VMoO5 [P4/n] by LDA+U → maximum local spin moment 0.989 μB; vs lab value: ordered moment 0.41 μB (for V, 2 K, neutron powder diffraction)
Eu2H3Br [P-3m1] by DFT-HSE06 → maximum local spin moment 6.707 μB